{"compound": "cubic Ni₅Ta", "space_group": "F4̄3m", "method": "r2SCAN", "average volume per atom [Å³/atom]": 11.6}
{"compound": "RbAm(CO3)2", "space_group": "C2/c", "method": "r2SCAN", "hull distance [meV per atom]": 0.0, "cohesive energy per atom [eV atom⁻¹]": 5.67, "mass per unit volume [g/cm³]": 5.20, "formation enthalpy with spin-orbit coupling [eV atom⁻¹]": -2.153}
{"compound": "orthorhombic AgPtMg₃", "space_group": "Cmcm", "method": "r2SCAN", "remark": "metallic, and in good metals electrons carry most of the heat", "B/G ratio": 2.47, "speed of longitudinal sound waves [km s⁻¹]": 3.88, "transverse acoustic velocity [km s⁻¹]": 1.99, "vm [km s⁻¹]": 2.23, "T_Debye [K]": 255, "amorphous limit of the lattice thermal conductivity [W m⁻¹ K⁻¹]": 0.65}
{"compound": "trigonal BaSiTeO₆", "space_group": "P312", "method": "HSE06", "formation energy per atom [eV atom⁻¹]": -2.16}
{"compound": "phosphorene/In2Se3-tet vdW heterojunction", "method": "r2SCAN+rVV10 with HSE06 band edges", "conduction band discontinuity ΔEc (positive if higher in phosphorene) [eV]": 0.163}
{"compound": "rhombohedral Bi₂Ge₂Te₅", "space_group": "R3m", "method": "r2SCAN+rVV10", "hull distance [meV per atom]": 48, "cohesive energy per atom [eV atom⁻¹]": 3.00, "mass per unit volume [g/cm³]": 6.99, "formation enthalpy with spin-orbit coupling [eV atom⁻¹]": -0.101, "experiment": "Bi2Ge2Te5 (P-3m1): formation enthalpy = -210 kJ/mol (powder, 298 K, EMF of concentration cells); Bi2Ge2Te5 (trigonal, P-3m1): density = 7.17 g/cm³ (293 K, calculated from lattice parameters)"}
{"compound": "TmHg", "space_group": "Pm-3m", "method": "r2SCAN", "CIELAB lightness": 76, "CIELAB a* (+ red, − green)": 1, "yellowness (b*)": -3, "C*": 4}
{"compound": "cubic Fe₄MnZnO₈", "space_group": "F4̄3m", "method": "r2SCAN+U", "Zn RMS displacement per axis at 0 K [angstrom]": 0.041, "Mn RMS displacement per axis at 0 K [angstrom]": 0.041, "Fe RMS displacement per axis at 0 K [angstrom]": 0.039, "O RMS displacement per axis at 0 K [angstrom]": 0.053}
{"compound": "spinel Cr₂CuTe₄", "method": "PBEsol", "minority-spin electron-phonon coupling constant λ": 0.14, "transport EPC parameter in the minority spin channel": 0.14}
{"compound": "monoclinic BiSrO₃", "space_group": "C2/m", "method": "r2SCAN", "avg. Bader vol. (Sr) [Å^3]": 17.6, "avg. Bader vol. (Bi) [Å^3]": 14.8, "avg. Bader vol. (O) [Å^3]": 15.2}
{"compound": "tetragonal spinel Mn₃O₄", "method": "r2SCAN+U", "largest on-site spin moment (sphere-integrated) [μ_B]": 4.03, "avg. spin splitting (VBM − 1 eV to VBM) [eV]": 0.038, "average spin splitting within 1 eV above the conduction band minimum [eV]": 0.011, "experiment": "ordered moment = 3.05 μB (hausmannite, for Mn, 29 K, octahedral B site)"}
{"compound": "anatase TiO₂", "space_group": "I4₁/amd", "system": "oxygen vacancy defect neighboring a nitrogen dopant on an oxygen site (VO–NO)", "method": "HSE06", "remark": "N_O–v_O(+1) is lower with its parts further apart; a level of N_O–v_O may be missing", "metastable E(+1/+2) - E_VBM [eV]": 1.80, "metastable E_CBM - E(+1/+2) [eV]": 1.85}
{"compound": "amorphous Si₀.₅₆Al₀.₄₄Ox", "method": "r2SCAN with HSE06's shift", "remark": "a learned potential made the glass", "calculated Eg (Tauc) [eV]": 6.464, "n (λ = 633 nm)": 1.535}
{"compound": "monoclinic Mo₂V₅", "space_group": "C2/m", "method": "r2SCAN", "avg. Bader vol. (V) [Å^3]": 12.0, "avg. Bader vol. (Mo) [Å^3]": 18.6}
{"compound": "hexagonal Be₂Hf", "space_group": "P6/mmm", "method": "PBEsol", "mass per unit volume [g/cm³]": 8.48, "energy relative to competing phases [meV per atom]": 20, "DOS at EF [per eV per atom]": 0.54, "experiment": "density = 8.322 g/cm³ (X-ray density)"}
{"compound": "CrZrCN", "space_group": "R3m", "method": "PET-OMat-S (machine-learned potential)", "remark": "not the ground state; without LO-TO splitting", "ω_max(Γ) [1/cm]": 634}